First-principles data

| Compound | Symmetry | Functional | Formation energy [eV atom⁻¹] | experiment |
|---|---|---|---|---|
| BaTbIO6 | P312 | DFT-r2SCAN | -2.06 | - |
| Cs4La3SmSe8 | R-3m | r2SCAN+rVV10 | -2.08 | - |
| tolovkite (IrSbS) | P213 | r2SCAN+rVV10 | -0.60 | - |
| monoclinic Pb3SnTeSSe2 | C2/m | SevenNet-0 (machine-learned potential) | -0.48 | - |
| AuCuBi2O2Se2 | P-4m2 | MACE-MPA-0 (machine-learned potential) | -0.66 | - |
| orthorhombic Hf3Co2Pt2Si5 | Pmm2 | DFT-PBEsol | -0.75 | - |
| orthorhombic Ca5Mg2In | Pbam | DFT-r2SCAN | -0.18 | - |
| Y3Co3Al | Cmcm | DFT-r2SCAN | -0.23 | - |
| USe2O7 | P-1 | r2SCAN+rVV10 | -1.79 | - |
| tetragonal PbVO3 | - | r2SCANh | -2.18 | - |
| rhombohedral CsKAs | R-3m | DFT-r2SCAN | -0.49 | - |
| LiTlPaS4 | P21/m | DFT-r2SCAN | -1.29 | - |
| rhombohedral gallium fluoride | R-3c | HSEsol | -2.82 | formation enthalpy -1160 kJ/mol (298 K, thermochemical tables) |
| orthorhombic TiTaO4 | Pmc2_1 | DFT-PBEsol | -2.83 | - |
| Ba3Sc4O9 | R-3m | DFT-PBEsol | -3.33 | - |
| ε-tantalum nitride | P-62m | DFT-r2SCAN | -1.36 | TaN (hexagonal): formation enthalpy -251 kJ/mol (298 K) |
| orthorhombic Y2PdGe3 | Fmmm | DFT-r2SCAN | -0.89 | - |
| monoclinic Sn2Si8GeC | Cm | DFT-r2SCAN | 0.18 | - |
| trigonal dizirconium carbide | P-3m1 | DFT-PBEsol | -0.65 | - |
| Ta4Cu2N | Fd-3m | DFT-r2SCAN | -0.49 | - |
| Ga(CO3)F | P21/m | r2SCAN+rVV10 | -1.91 | - |
| hexagonal LaRhAs | P6_3/mmc | DFT-r2SCAN | -1.27 | - |
| monoclinic TiW2TaC4 | P2/m | PET-OMat-S (machine-learned potential) | -0.33 | - |
| ZrTi2C | Cmmm | DFT-r2SCAN | -0.48 | - |